Calculated properties

Measurements on ScAs (Fm-3m) find a volume of 20.39 Å³/atom (diffraction). When rock salt scandium monoarsenide (space group Fm3̄m, cubic) is calculated with PET-OMAD-S (machine-learned potential), the volume is 19.8 Å3/atom.
When monoclinic MnZnSb (manganese zinc antimonide) (space group P2₁/m, monoclinic) is calculated with DFT-r2SCAN, the volume is 19.0 Å3/atom.